{"compound": "orthorhombic PdSe₂", "system": "r2SCAN-optimized structure", "method": "r2SCANh", "calculated band gap [eV]": 0.9, "lab value": "band gap = 0.5 eV (layered pentagonal, optical transmission and reflection)"}
{"compound": "PtAgAu₄", "space_group": "Cmc2₁", "method": "r2SCAN", "hyperbolic window width [eV]": 0.00, "absorptive part ε_2 of the interband dielectric function averaged from 800 to 2500 nm": 25}
{"compound": "cubic Sc2O3", "space_group": "Ia-3", "system": "Zr on Sc's site next to a vacancy of O", "method": "PBE0", "(3+/2+) thermodynamic transition level above the valence band edge [eV]": 3.38, "(2+/+) thermodynamic transition level above the valence band edge [eV]": 4.05, "(+/0) thermodynamic transition level above the valence band edge [eV]": 5.26, "(0/−) thermodynamic transition level above the valence band edge [eV]": 5.66, "(−/2−) thermodynamic transition level above the valence band edge [eV]": 5.98}
{"compound": "Na₄Ge₂Se₅", "space_group": "P-1", "system": "(123)-oriented surface, 0.5 Se (out of Na₄Se₅) termination above Ge, Na₄Se₄.₅ (out of Na₄Se₅) and Ge, from the bulk band edges", "method": "HSE06", "surface IP [eV]": 6.2}
{"compound": "Ru2VIn", "space_group": "P4/mmm", "method": "r2SCAN", "maximum ρλ over the transport axes [×10⁻¹⁶ Ω m²]": 53.3}
{"compound": "LaMg₃Bi₃", "space_group": "P6₃/m", "method": "r2SCAN+rVV10", "nearest-neighbour Mg–Bi distance [Å]": 2.85, "nearest-neighbour La–Bi distance [Å]": 3.44}
{"compound": "Mg₄NiCu₃", "space_group": "P4/mmm", "method": "r2SCAN", "ω_p [eV]": 7.00, "Fermi velocity v_F (rms) [×10⁵ m/s]": 9.10, "interconnect figure of merit ρλ [×10⁻¹⁶ Ω m²]": 9.45, "lowest free-carrier plasma energy [eV]": 6.81, "plasma frequency along the direction where it is highest [eV]": 7.09, "best-axis ρλ [×10⁻¹⁶ Ω m²]": 9.14}
{"compound": "Sc₂Rh₂Zn₁₅", "space_group": "R-3m", "method": "r2SCAN", "atomic volume [Å3/atom]": 15}
{"compound": "BaSn₃S₄", "space_group": "Cmmm", "method": "TPSS", "atomic volume [Å3/atom]": 27}
{"compound": "BaNiRuP₂", "space_group": "I-4m2", "method": "r2SCAN", "V_zz(P) [×10²¹ V/m²]": 1.93, "P-site field-gradient asymmetry parameter": 0.58}
{"compound": "K₃NdV₂O₈", "space_group": "P2₁/m", "method": "r2SCAN", "m* of holes at 5° from the a-axis [m0]": 9.5, "effective mass of holes in the b direction [m0]": 11, "m_h* (5° from c*) [m0]": 20}
{"compound": "Zr₃Ti₂Ge₃", "space_group": "P6₃/mcm", "method": "r2SCAN", "zirconium 4d occupation number per atom": 3.1, "normalized first moment of the occupied Zr 4d projected density of states about E_F [eV]": -1.99, "titanium 3d occupation number per atom": 2.9, "normalized first moment of the occupied Ti 3d projected density of states about E_F [eV]": -1.46, "germanium 4s occupation number per atom": 1.3, "normalized first moment of the occupied Ge 4s projected density of states about E_F [eV]": -9.07}
{"compound": "TiNbAu", "space_group": "P4/nmm", "method": "PBEsol", "lowest optical-branch frequency at the BZ center (negative for an imaginary mode) [cm⁻¹]": 82.93}
{"compound": "BaTiSe₃", "space_group": "P3m1", "system": "cell parameters taken from BaTiS₃", "method": "r2SCAN", "hole eff. mass (directional harmonic avg.) [m0]": 0.916}
{"compound": "Sr₄Cu₃Mn₂O₄S₄", "space_group": "Ibam", "method": "r2SCAN", "atomic volume [Å3/atom]": 16}
{"compound": "K₄BeP₂", "space_group": "R-3m", "method": "r2SCAN and r2SCAN+rVV10", "ω_LO,max [cm⁻¹]": 900}